| formula | symmetry | system | theory | atomic volume [Å³/atom] | expt. |
|---|---|---|---|---|---|
| Al₄NiLaGe₂ | No. 166 | ε_biax = +2% in the (0001) plane | r²SCAN+rVV10 | 19.9 | - |
| GaPdRhZr | No. 216 | - | r²SCAN | 16.0 | - |
| Sn₂CdPbTe₄ | No. 74 | - | PET-OMat-S (machine-learned potential) | 32.5 | - |
| TiZrHf₂Si₄ | No. 6 | -3% uniaxial strain parallel to [100] | PBEsol | 16.1 | - |
| Se | No. 12 | - | r²SCAN+D3(BJ) | 22.4 | Se (P21/c): volume = 30.13 Å³/atom (diffraction) |
| Nb₃Ta₁₀ | No. 2 | - | r²SCAN | 18.0 | - |
| Yb(CO₃)(OH) | No. 19 | - | r²SCAN | 10.0 | - |
| Hf₂Te₁₁ | No. 38 | - | r²SCAN+D4 | 35.4 | - |
| Ga₃Pd₂Gd | No. 191 | - | PBEsol | 17.1 | - |
| GaPtS | No. 14 | - | HSE06 | 17.3 | - |
| AgPt₆Sc | No. 123 | ε_biax = +1.6% in the (001) plane | HSE06 | 15.8 | - |
| Pt₂MnHf | No. 123 | - | r²SCAN | 16.6 | - |
| GeSi₅ | No. 156 | at a pressure of 0.5 GPa | PBEsol | 20.3 | - |
| C22H17N | C2 | - | rVV10 | 9.3 | volume = 9.67 Å³/atom (133 K, diffraction) |
| La2NbO5 | P4mm | - | r²SCAN | 18.1 | - |
| LiC₂O₂ | No. 12 | - | mBEEF | 11.0 | - |
| C7H14CdN2O11P2 | P-1 | - | r²SCAN+rVV10 | 9.0 | - |
| InAu₂Pd | No. 119 | - | optB86b-vdW | 17.5 | - |
| rhombohedral Zn₂GeO₄ | - | - | PBEsol | 13.3 | volume = 13.41 Å³/atom (diffraction) |
| Ag₄Pd₂Ba | No. 139 | - | r²SCAN | 20.0 | - |
| Ga₂AsSb | No. 43 | I4̄2d ordering | r²SCAN | 25.6 | - |
| AgBS₂ | No. 122 | - | PET-OMat-S+D3(BJ) (machine-learned potential) | 15.7 | - |
| Cu₂CaSrSb₂ | No. 164 | - | r²SCAN | 24.7 | - |
| CoY₆Te₅ | No. 12 | - | r²SCAN+rVV10 | 28.6 | - |